## Magnéli phase W10O29
rev-vdW-DF2 results
volume: 14.0 Å³/atom
measured: volume 13.67 Å³/atom (diffraction)

## KSnAs (space group No. 186)
PET-MAD-S 1.6 (machine-learned potential) results
volume: 31.4 Å³/atom
measured: volume 31.13 Å³/atom (diffraction)

## La2Ni12P5 (space group No. 11)
DFT-r2SCAN results
volume: 13.1 Å³/atom

## BaTi0.476Sn0.524O3 (space group No. 221), randomly substituted solid solution
DFT-r2SCAN results
volume: 13.5 Å³/atom

## Y2FeZnC (space group No. 123)
AM05 results
volume: 17.3 Å³/atom

## Rb2TiF4Cl2 (space group No. 12)
DFT-r2SCAN results
volume: 21.2 Å³/atom

## Li2CuVSe2S2 (space group No. 31)
DFT-r2SCAN results
volume: 21.0 Å³/atom

## Ti12CO3N2 (space group Cmm2), at 5 GPa
MACE-MPA-0 (machine-learned potential) results
volume: 12.1 Å³/atom